Calculated properties

Formula  Symmetry  experimental value  Method  Result
ThCo$_{3}$Cu$_{2}$  Amm2, No. 38  -  DFT-r2SCAN  calculated band-gap energy 0.00 eV
Ta2O5  Pmmn  Ta2O5 (Amm2): band gap 4.0 eV (powder, diffuse reflectance)  DFT-HSE06  calculated E$_{g}$^dir 4.52 eV